When HfGa2 (I41/amd) is measured, the volume is 17.36 Å³/atom (diffraction). DFT-PBEsol predicts that HfGa2 in P6/mmm, hexagonal (remark: doubtful: the k-mesh, or the interpolation on it, may be too coarse) has a volume of 16.8 Å³/atom.
As measured, VN (Fm-3m) has a volume of 8.77 Å³/atom (diffraction). DFT-PBEsol predicts that WC-type VN in P-6m2, hexagonal has a volume of 8.3 Å³/atom.
r²SCAN+rVV10 gives ZrIBr in P-6m2 a volume of 27.9 Å³/atom.
DFT (r2SCAN) predicts that UIrGe in P-62m, hexagonal has a volume of 19.1 Å³/atom.
r²SCAN+rVV10 gives IrTeI in P21/m, monoclinic a volume of 27.9 Å³/atom.
DFT (r2SCAN) predicts that (H3O)Na3(SO4)2·H2O in P1, triclinic (without spin polarization) has a volume of 13.2 Å³/atom.
DFT-PBEsol predicts that Mo2AsSb in P-6m2, hexagonal has a volume of 17.4 Å³/atom.
DFT-PBE gives Hf2Ir2Sn in P-3m1, trigonal a volume of 20.3 Å³/atom.
In the lab, TiN (Fm-3m) shows a volume of 9.49 Å³/atom (diffraction). CHGNet 0.3.0 (machine-learned potential) gives rock-salt TiN in Fm-3m, cubic a volume of 9.6 Å³/atom.
DFT (r2SCAN) predicts that BaLaAlHfO6 in F-43m, cubic has a volume of 12.6 Å³/atom.
MACE-MPA-0+D3(BJ) (machine-learned potential) predicts that rock-salt MgSe in Fm-3m has a volume of 19.9 Å³/atom.
DFT (r2SCAN) gives Tl2Ni3S4 in Fmmm a volume of 20.8 Å³/atom.
DFT (r2SCAN) gives L12 NiPt3 in Pm-3m a volume of 14.3 Å³/atom.
PET-OMAD-S+D3(BJ) (machine-learned potential) predicts that ZnCdTe2 in P-4m2, tetragonal has a volume of 29.9 Å³/atom.
In experiments on KLaTe2 (R-3m), the volume is 38.36 Å³/atom (diffraction). DFT (r2SCAN) predicts that KLaTe2 in R-3m has a volume of 39.3 Å³/atom.
DFT-PBEsol predicts that 2H-AlP (uniaxial strain ε = +3% along [11-20]) has a volume of 20.7 Å³/atom.
DFT (r2SCAN) gives KPt2Cu2Sb2 in R-3m, rhombohedral a volume of 21.6 Å³/atom.
r²SCAN+rVV10 gives Rb3Cu3Se2S in Cmcm, orthorhombic (without spin polarization) a volume of 30.9 Å³/atom.
DFT (r2SCAN) predicts that YHg2Pb in P4/mmm, tetragonal has a volume of 24.9 Å³/atom.
r²SCANh gives Sr2MgMn2P2O2 in I4/mmm, tetragonal a volume of 17.0 Å³/atom.
DFT (r2SCAN) predicts that CaNi3ZnIn in P-62m, hexagonal has a volume of 16.0 Å³/atom.
r²SCAN+rVV10 predicts that MnNi2Be2 in I4mm, tetragonal has a volume of 9.7 Å³/atom.
DFT-PBE gives GaYN2 in P-4m2 a volume of 15.1 Å³/atom.
DFT (r2SCAN) gives NpNiGa in P-62m, hexagonal a volume of 17.7 Å³/atom.
In experiments on Ag3In (Pm-3m), the volume is 17.79 Å³/atom (diffraction). MACE-MPA-0 (machine-learned potential) gives alpha′-Ag3In in Pm-3m a volume of 19.0 Å³/atom.
SevenNet-l3i5+D3(BJ) (machine-learned potential) predicts that WSSe in Pm, monoclinic has a volume of 18.6 Å³/atom.
hybrid DFT (HSE06) gives Li3SbS4 in P-43m, cubic a volume of 21.6 Å³/atom.
DFT-PBE predicts that ScNiGe in Pnma, orthorhombic has a volume of 15.7 Å³/atom.
DFT (r2SCAN) predicts that MgGeN2 in P3m1, trigonal ((0001) in-plane biaxial strain of -1.5%) has a volume of 11.7 Å³/atom.
r²SCAN+rVV10 gives Na3VO2(HIO6)·5H2O in P-1 a volume of 9.6 Å³/atom.
rVV10 gives SnGe3S2Se2 in Pm, monoclinic a volume of 24.6 Å³/atom.
DFT-PBEsol gives Zr7Zn in C2 a volume of 21.2 Å³/atom.